- MnAl2O4 (spinel, Fd-3m, 56 atoms per cell): volume of the conventional unit cell (measured) 559.7 Å³
- TlSe (I4/mcm, Z = 8): volume of the conventional unit cell (measured) 452.3 Å³
- Cs3Cr2Br9 (P63/mmc, 28 atoms per cell, single crystal, 296 K, single-crystal X-ray diffraction): volume of the conventional unit cell (measured) 917.7 Å³
- UFe2Si2 (ThCr2Si2 type, I4/mmm, Z = 2): volume of the conventional unit cell (measured) 148.8 Å³